When the (010) surface of orthorhombic BaCl2 (space group Pnma) is calculated with DFT (r2SCAN), the surface energy is 0.33 J/m2.
When PtK2Br6 (Fm-3m) is measured, the volume is 30.80 Å³/atom (diffraction). When antifluorite PtK2Br6 is calculated with rev-vdW-DF2, the volume is 30.1 Å³/atom.
When HfNiF6 (space group R-3) is calculated with r²SCAN+U, the density is 5.16 g/cm³ and the energy above competing phases is 13 meV/atom.
We ran DFT (r2SCAN) on Ga2ReGe (space group P42/mnm) and found that its density is 9.02 g/cm³ and its cohesive energy is 4.36 eV/atom.
In experiments on MgCO3 (R-3c), the thermal conductivity is 5.84 W/(m K) (magnesite, 293 K) and the thermal conductivity is 5.83 W/(m K) (magnesite, polycrystal, 298 K, average over crystal orientations). We ran DFT-PBEsol on magnesite (MgCO3) (space group R-3c) and found that its lowest optical phonon at the zone centre (negative if imaginary) is 213.2 cm⁻¹, its mean lattice thermal conductivity at 300 K is 15.89 W/(m K), its lattice thermal conductivity across the c axis at 300 K is 15.90 W/(m K), its lattice thermal conductivity along the c axis at 300 K is 15.86 W/(m K) and its mean lattice thermal conductivity at 300 K with a single isotope of each element is 16.23 W/(m K).
When Al2InPAs2 (space group I-4m2) is calculated with PET-OMat-S (machine-learned potential), the formation energy is -0.42 eV/atom.
We ran DFT-PBE on ScLaSi2O7 (space group C2) (-3% biaxial strain in the (001) plane, other dimensions held) and found that its calculated smallest direct gap is 5.165 eV.
When Ni4CrCl10 (space group Pnnm) is calculated with r²SCAN+U+rVV10, the largest altermagnetic splitting is 0.17 eV and the mean altermagnetic splitting is 0.068 eV.